Computed values

- Rb2NaGdF6 [Fm-3m]: r2SCAN principal EFG component Vzz at the Rb site 0.00 ×10²¹ V/m², principal EFG component Vzz at the Na site 0.00 ×10²¹ V/m², principal EFG component Vzz at the Gd site 0.00 ×10²¹ V/m², principal EFG component Vzz at the F site 0.029 ×10²¹ V/m², asymmetry parameter of the electric field gradient at F 0.00
- Ba3Sr2Au2 [C2/m]: r2SCAN second-order elastic constant C11 26.6 GPa, second-order elastic constant C12 9.8 GPa, second-order elastic constant C13 8.4 GPa, second-order elastic constant C22 36.1 GPa, second-order elastic constant C23 10.3 GPa, second-order elastic constant C33 29.0 GPa
- zircon-type LuVO4 [I41/amd]: PBEsol volume per atom 13 A^3/atom [observed: volume 12.80 Å³/atom (298 K, diffraction)]
- CaGa2Se2Te2 [Cccm]: PBEsol volume per atom 28 A^3/atom
- Sr2ZrTiO6 [C2/m], -0.8% biaxial strain in the (001) plane: r²SCAN+D3(BJ)-ATM total (electronic + ionic) dielectric constant 59
- MnPd3O8 [R-3m]: r2SCAN me* (DOS) 4.3 m0, conduction band effective density of states Nc at 300 K 2.3e+20 cm⁻³, gap to the next-higher conduction band in the same spin channel 0.00 eV, effective mass of holes 12 m0, DOS effective mass m*_DOS (holes) 14 m0, 300 K effective density of valence-band states NV 1.4e+21 cm⁻³
- Ni9ZnSn2 [P4/mmm]: r2SCAN magnetic moment per atom 0.2 μ_B/atom
- NaLiMgSn [F-43m]: HSE06 calculated direct gap Eg^dir 1.33 eV, calculated electronic band gap Eg with SOC included 0.00 eV
- KZnB3O6 [P-1], electrons: r²SCAN with spin–orbit coupling (S²σ/τ)_max at T = 300 K 3.2 ×10¹⁰ W/(m K² s), (S²σ/τ)_max at T = 600 K 9.0 ×10¹⁰ W/(m K² s), (S²σ/τ)_max at T = 900 K 16 ×10¹⁰ W/(m K² s)
- Zr2N2Se [P63/mmc]: a model fitted to full electron-phonon transport (PBEsol, on bands fitted to HSE06's, with spin-orbit coupling) p-type PF_max (averaged over directions, model fitted to full electron-phonon matrix elements) 12 μW/(cm K²)
- Fe10Co3Si11 [P3], double counting: fixed, bands: r2scan, kelvin: 600: r²SCAN+DMFT at 600 K with a fixed double counting relative change in resistivity for a tenfold reduction in the assumed scattering rate 1 %, paramagnetic-state power factor at 600 K from dynamical mean-field theory 0.1 μW/(cm K²), paramagnetic-state electron thermal conductivity at 600 K from dynamical mean-field theory 4.9 W/m-K
- InAlAsSb [P4/mmm]: HSE06 calculated Eg 0.0 eV
- CuZn2GaTe4 [I-42m]: HSE06 calculated direct gap Eg^dir 1.70 eV
- ZrPt3S8 [P-3m1]: rVV10 electron effective mass 0.51 m0
- YTe2Se [Cmcm]: r²SCAN+rVV10 λ_dip (reflectance) 420 nm, reflectance R(λ_dip) 27 %
- Zr3Au4Al2 [C2/m]: r2SCAN spin polarisation P(EF) 5 %